Simulation summary

Crystal & Symmetry & Theory & Net magnetic moment [μB per atom] & experiment \\
\hline
EuAl$_4$ & #139 & DFT-r2SCAN & 1.40 & saturation moment per atom 1.36 μB (tetragonal BaAl4-type, single crystal, in a saturating field, 2 K, magnetisation versus field) \\